DFT results

With r2SCAN+rVV10, we obtain for C<sub>12</sub>H<sub>22</sub>O<sub>6</sub>Zn in No. 2 a zinc electric field gradient (V<sub>zz</sub>) of -3.49 ×10²¹ V/m², a zinc electric field gradient (EFG) asymmetry parameter of 0.68, a size of the Zn NMR quadrupolar coupling C<sub>Q</sub> of 10.3 MHz and a highest nuclear quadrupole resonance frequency of zinc of 2.87 MHz. With DFT (r2SCAN), we obtain for the (101) surface of CaIr2Zn4 in I4/mmm (8.2 Å film) a DOS within ~0.2 eV of E<sub>F</sub> of 0.555 states/eV per atom. With DFT (r2SCAN), we obtain for SrGe<sub>6</sub>N<sub>8</sub> in No. 44 an inverse volume compressibility of 118 GPa. With r2SCAN + SOC, we obtain for n-type carriers in ordered Sc<sub>0.5</sub>Al<sub>0.5</sub>N in No. 26 a thermopower at 600 K for a doping level of 1e+18 cm⁻³ of -733 μV/K, a thermopower at 600 K for a doping level of 1e+19 cm⁻³ of -535 μV/K, a thermopower at 600 K for a doping level of 1e+20 cm⁻³ of -339 μV/K and a thermopower at 600 K for a doping level of 1e+21 cm⁻³ of -158 μV/K. With DFT (r2SCAN), we obtain for Y<sub>3</sub>Si<sub>5</sub> in No. 43 a superconducting T<sub>c</sub> for a Coulomb pseudopotential of 0.10 of 2.2 K and a superconducting T<sub>c</sub> for a Coulomb pseudopotential of 0.16 of 0.55 K. Calculations on As on Si's site in gamma-Si3N4 in Fd-3m (site 8a at 0.12 0.12 0.12) with r2SCAN with HSE06 band edges (remark: further charges may be stable) yield an unpaired electron number in the q = +1 state of 0.00 and an unpaired electron number in the q = 0 state of 1. Calculations on a small hole polaron in Sr<sub>5</sub>P<sub>8</sub> in No. 12 with r2SCAN+rVV10 (remark: no self-trapped carrier was found) yield a stabilisation energy of the self-trapped state of 0.00 eV. With r2SCAN+rVV10, we obtain for CaAlCl<sub>5</sub> in No. 15 a minimum aluminum–chlorine bond distance d<sub>min</sub> of 2.15 angstrom and a minimum calcium–chlorine bond distance d<sub>min</sub> of 2.61 angstrom. With DFT (r2SCAN), we obtain for Sr3Mn2Cu2As4 in P-3m1 a Pugh ratio (K/G) of 1.40, a speed of sound (longitudinal) of 4.71 km s⁻¹, a v<sub>t</sub> of 2.85 km s⁻¹, a mean sound speed of 3.15 km s⁻¹, a T<sub>Debye</sub> of 331 K and a minimum lattice contribution to the thermal conductivity of 0.72 W/m-K. With DFT (r2SCAN), we obtain for GaPO<sub>4</sub> in No. 4 an energy above the convex hull of 22 meV per atom, a crystal binding energy relative to isolated atoms of 5.22 eV per atom and a ρ of 3.04 g cm⁻³. In the lab, GaPO4 (α-quartz homeotype, P3121) shows a density of 3.57 g/cm³ (single crystal, 298 K). With DFT-PBEsol, we obtain for Zr<sub>4</sub>Ti<sub>2</sub>WBi in No. 38 a frequency of the lowest Γ-point optical mode (negative values denote imaginary frequencies) of 54.62 cm-1. Calculations on Rb<sub>4</sub>KTlCd<sub>2</sub>Ga<sub>2</sub>Se<sub>8</sub> in No. 7 with hybrid DFT (HSE06) yield a formation enthalpy of -1.03 eV per atom. With r2SCAN+rVV10, we obtain for KLi<sub>2</sub>SbCl<sub>6</sub> in No. 148 a mean K Bader volume of 21.5 Å^3, a mean Li Bader volume of 3.7 Å^3, a mean Sb Bader volume of 18.3 Å^3 and a mean Cl Bader volume of 32.4 Å^3. With DFT (r2SCAN), we obtain for YMgNi<sub>2</sub>In<sub>4</sub> in No. 38 an interband ε<sub>2</sub> averaged over 800–2500 nm of 36. With DFT-PBEsol, we obtain for RbZnAs in No. 187 a frequency of the lowest Γ-point optical mode (negative values denote imaginary frequencies) of 70.65 cm-1. With DFT (r2SCAN), we obtain for Mg<sub>2</sub>TiIr<sub>3</sub> in No. 65 a minimum titanium–iridium bond distance d<sub>min</sub> of 2.62 angstrom and a minimum magnesium–iridium bond distance d<sub>min</sub> of 2.66 angstrom. With DFT (r2SCAN), we obtain for GaTe in No. 160 an ordinary index of refraction n<sub>o</sub> (E ⊥ c) of 3.052 and a n (E ∥ c) of 2.653. Calculations on Sr2La4Sb3N2 in I4/mmm with r2SCAN+rVV10 yield a CIELAB lightness of 63, a colour parameter a* of 3, a CIE 1976 b* coordinate of -8 and a C* (CIELAB color) of 8. Calculations on LiMnO(AsO<sub>4</sub>) in No. 2 (at 300 K) with r2SCAN+U yield a 50% quantile of the κ<sub>L</sub>-weighted phonon frequency distribution of 84 cm-1 and a 90% quantile of the κ<sub>L</sub>-weighted phonon frequency distribution of 274 cm-1. Calculations on the (100) surface of Rh<sub>4</sub>Zn<sub>3</sub>Sb in No. 139 (10.8 Å film) with DFT (r2SCAN) yield a surface energy per unit area of 1.55 J/m2. Calculations on Cs<sub>2</sub>Li<sub>2</sub>PaTe<sub>4</sub> in No. 12 with r2SCAN+rVV10 yield an electron DOS effective mass of 10 m0, an effective density of states in the conduction band at room temperature of 8.5e+20 per cm³, an energy separation to the next conduction band of the same spin of 0.05 eV, a density of states effective mass of holes of 22 m0, a valence band effective density of states N<sub>v</sub> at room temperature of 2.6e+21 per cm³ and a separation of the two highest valence bands in the VBM spin channel of 0.92 eV. With DFT (r2SCAN), we obtain for wurtzite-stannite copper zinc germanium sulfide in Pmn2<sub>1</sub>, no. 31 (remark: signs depend on the cell's orientation) a frequency-doubling coefficient d<sub>33</sub> of 51.8 pm/V, a frequency-doubling coefficient d<sub>32</sub> of -12.7 pm/V and a frequency-doubling coefficient d<sub>31</sub> of 1.09 pm/V. Calculations on TaMo<sub>4</sub>Ga in No. 65 with DFT (r2SCAN) yield a shear modulus of elasticity of 77 GPa and a Young modulus of 208 GPa. With DFT (r2SCAN), we obtain for Y<sub>2</sub>IrGe<sub>2</sub> in No. 127 an yttrium electric field gradient (V<sub>zz</sub>) of -0.91 ×10²¹ V/m², a germanium electric field gradient (V<sub>zz</sub>) of 8.19 ×10²¹ V/m², a germanium electric field gradient (EFG) asymmetry parameter of 0.98, a size of the Ge NMR quadrupolar coupling C<sub>Q</sub> of 38.8 MHz and a highest nuclear quadrupole resonance frequency of germanium of 5.94 MHz. Calculations on SrAl<sub>4</sub>S<sub>7</sub> in No. 31 with DFT (r2SCAN) yield a hole effective mass along the c axis of 2.4 m0, a m*<sub>h</sub>,b of 4.2 m0 and a m*<sub>h</sub>,a of 9.5 m0. Calculations on Cu<sub>5</sub>PS<sub>4</sub>Cl<sub>2</sub> in No. 38 with DFT (r2SCAN) yield a phosphorus electric field gradient (V<sub>zz</sub>) of 0.57 ×10²¹ V/m², a phosphorus electric field gradient (EFG) asymmetry parameter of 0.28, a chlorine electric field gradient (V<sub>zz</sub>) of -8.92 ×10²¹ V/m², a chlorine electric field gradient (EFG) asymmetry parameter of 0.30, a size of the Cl NMR quadrupolar coupling C<sub>Q</sub> of 17.6 MHz and a highest nuclear quadrupole resonance frequency of chlorine of 8.94 MHz. With hybrid DFT (HSE06), we obtain for UOSeI in No. 160 a theoretical electronic band gap of 0.67 eV. With DFT (r2SCAN), we obtain for ScCrIr4Ga2 in P4/mmm a scandium electric field gradient (V<sub>zz</sub>) of -0.82 ×10²¹ V/m², a scandium electric field gradient (EFG) asymmetry parameter of 0.00, a size of the Sc NMR quadrupolar coupling C<sub>Q</sub> of 4.37 MHz, a highest nuclear quadrupole resonance frequency of scandium of 0.937 MHz and a chromium electric field gradient (EFG) asymmetry parameter of 0.00. Calculations on Ir<sub>7</sub>Ga in No. 225 with SevenNet-l3i5 (machine-learned potential) yield a G<sub>H</sub> of 107.5 GPa, a VRH Young's modulus of 291.3 GPa, an elastic stiffness c11 of 425.6 GPa, an elastic stiffness c12 of 289.8 GPa, an elastic stiffness c44 of 146.2 GPa and a ν<sub>H</sub> of 0.355. With DFT (LDA), we obtain for ZnHfF<sub>6</sub> in No. 163 (remark: without LO-TO splitting) a highest phonon wavenumber at q = 0 (without LO–TO splitting) of 653 cm-1. Calculations on AgGa<sub>2</sub>VO<sub>6</sub> in No. 15 with hybrid DFT (HSE06) yield a theoretical electronic band gap of 3.74 eV. With rVV10, we obtain for ThOS in No. 129 a theoretical E<sub>g</sub>^dir of 1.22 eV. In experiments on it, the band gap is 2.22 eV (single crystal, single-crystal optical absorption).